Computed values

In₃Al₄AsP₆ in R3m by WC → computed smallest direct gap 0.923 eV
CsCl-type TiRu, 600 K by r²SCAN → median free path (heat carriers) 28 nm, median speed (heat carriers) 2.9 km/s, median lifetime (heat carriers) 9.4 ps
InSi₂₃ in Pm-3n, 600 K by r²SCAN (remark: metallic, and in good metals electrons carry most of the heat; the lattice part leaves out scattering by electrons, so may be too high) → lattice thermal conductivity 7.2 W/(m K), isotopically pure lattice thermal conductivity 7.2 W/(m K), lattice thermal conductivity in 100 nm grains 4.0 W/(m K), lattice thermal diffusivity 4.0 mm²/s, isochoric heat capacity 1.77 MJ/(m³ K), heat capacity weighted anharmonic linewidth percent of frequency 0.86
TaW₂ in P-3m1 by r²SCAN → interband ε2 (0.5 eV) 36, interband ε2 (0.75 eV) 31, interband ε2 (1 eV) 31, interband ε2 (1.25 eV) 31, interband ε2 (1.5 eV) 27, interband ε2 (2 eV) 22
MnCo in Imma by r²SCAN → interband ε2 (0.5 eV) 28, interband ε2 (0.75 eV) 30, interband ε2 (1 eV) 23, interband ε2 (1.25 eV) 19, interband ε2 (1.5 eV) 16, interband ε2 (2 eV) 15
perovskite NdScO₃ by BLYP (remark: of the electrons alone, at long wavelengths) → refractive index 2.19, birefringence 0.0591; vs lab value: NdScO3 (Pnma): refractive index = 2.15 (film, ellipsometry at 400 nm)
InWO4 in Cmmm by r2SCAN+U → elastic constant (C44) 71.7 GPa, elastic constant (C55) 127 GPa, elastic constant (C66) 37.0 GPa
LiFe₂I₆ in C2/c by r2SCAN+U+rVV10 → energy of formation -0.51 eV/atom
La3Cu2Sn7 in Cmmm by r²SCAN → width of hyperbolic range 0.00 eV, mean interband ε2 from 800 to 2500 nm 52
Ga₂SeS in R3m, two-dimensional crystal, 3-layer by SevenNet-0+D3(BJ) (machine-learned potential) → cleavage energy 0.30 J/m2
CsRb3Pd2H4 in Amm2 by PBEsol → bulk modulus 16 GPa
La₂IBr₅ in Pm by r2SCAN+rVV10 → distance to the next valence band 0.08 eV